Within r2SCAN + spin-orbit coupling, electrons in Ca4V2O9 (P-3c1) (remark: The electrons are so heavy that they may hop rather than move in bands, which the calculation assumes) is found to have a Seebeck coefficient (1e+18 cm⁻³ doping, 600 K) of -832 μV K⁻¹, a Seebeck coefficient (1e+19 cm⁻³ doping, 600 K) of -634 μV K⁻¹, a Seebeck coefficient (1e+20 cm⁻³ doping, 600 K) of -435 μV K⁻¹ and a Seebeck coefficient (1e+21 cm⁻³ doping, 600 K) of -235 μV K⁻¹.
A Ti-site vacancy (VTi) in monoclinic In2Ti2O7 (C2/m, No. 12) (at the chemical potential limit most favorable to the defect) was studied in r2SCAN with HSE06 band edges (remark: further charges may be stable), where its defect formation energy at mid-gap equals 6.02 eV.
Within r2SCAN with HSE06 band edges, Te at the Sb position (TeSb) in monoclinic Sr2Sb2O2Se3 (C2/m, No. 12) (remark: further charges may be stable; By its imaginary polar vibration the perfect crystal would distort at 0 K, and these numbers are for the undistorted form) is found to have a zero-phonon line for electron capture in charge state +1 of 0.64 eV, an E_rel (e⁻ capture at q = +1) of 0.52 eV, a mean phonon energy of the q → q − 1 electron-capture transition with q = +1 of 12 meV, a S (Huang–Rhys, lower bound) for e⁻ capture at q = +1 of 43.4 and a classical CC-diagram barrier to nonradiative electron trapping by a defect of charge +1 of 0.01 eV.
rhombohedral SiAs (R-3m, No. 166) was studied in r²SCAN, where its bandgap (r2SCAN, SOC not included) equals 0.77 eV. Experiment gives SiAs (C2/m) a band gap of 1.45 eV (powder, diffuse reflectance).